Simulation summary

At the PBE level, KNbN2 [I-42d] shows a volume of 18.8 Å³ per atom.
At the r2SCAN level, trigonal K₂HfF₆ [P3̄m1, no. 164] shows a magnetic moment of 0.00 μB per atom.
At the r2SCAN level, rock-salt LaSb [Fm-3m] (-1% biaxial strain in the (001) plane) shows an energy relative to the unstrained cell of 3.319 meV/atom and a mean in-plane stress, positive in tension of -1.535 GPa.
At the rev-vdW-DF2 level, monoclinic PbSc₂Br₆Cl₂ [P2, no. 3] shows a formation energy of -1.62 eV per atom.
At the r2SCAN level, Ba2HfZrO6 [Fm-3m] shows a static dielectric constant of 44.6.
According to PBEsol, wurtzite ZnO [P63mc] (+0.75% uniaxial strain along [0001]) has an elastic constant C33 of 222.0 GPa, an elastic constant C44 of 35.12 GPa, an energy relative to the unstrained cell of 0.205 meV/atom, a uniaxial stress, positive in tension of 1.111 GPa, a Poisson's ratio (Hill average) of 0.374 and a longitudinal speed of sound in a polycrystal of 5.894 km/s. Experimentally, unstrained ZnO (P63mc) has a C33 of 211 GPa, a C44 of 42.47 GPa, a Poisson's ratio of 0.358 (single crystal) and a longitudinal speed of sound of 6.4 km/s (300 K).
According to r2SCAN, tetragonal BaPbSn₂O₆ [P4/mmm, no. 123] has an electron effective mass of 0.25 electron masses.
According to PBE, orthorhombic Ti₇Pt₂B₁₀ [Cmmm, no. 65] has a magnetic moment of 0.00 μB per atom.
According to PBEsol, rutile SnO₂ [P4₂/mnm, no. 136] (under biaxial strain of -1.5% in the (001) plane) has a lowest optical phonon at the zone centre (negative if imaginary) of 86.20 cm⁻¹, a mean lattice thermal conductivity at 300 K of 36.72 W/(m K), a lattice thermal conductivity across the c axis at 300 K of 32.34 W/(m K), a lattice thermal conductivity along the c axis at 300 K of 45.47 W/(m K) and a mean lattice thermal conductivity at 300 K with a single isotope of each element of 38.49 W/(m K). Experimentally, unstrained SnO2 (P42/mnm) has a thermal conductivity of 30.3 W/(m K) (ceramic, 311 K, 98% SnO2, bulk density 6.62 g/cm3) and a thermal conductivity of 98 W/(m K) (along c, 300 K). Experimentally, unstrained SnO2 (rutile, P42/mnm) has a thermal conductivity of 55 W/(m K) (in the basal plane).
According to r2SCAN, Rb2BaBiH [P4/mmm] has a density of 4.89 g/cm³, an energy above competing phases of 43 meV/atom and a cohesive energy of 2.24 eV/atom.
According to revTPSS, zinc blende CdS (under biaxial strain of -1.2% in the (001) plane) has an electron effective mass of 0.13 electron masses. Experiment gives unstrained CdS (P63mc) an electron mass of 0.2 m_e (300 K).
According to r2SCAN, Mg3Cd [P63/mmc] has a volume of 21.3 Å³ per atom.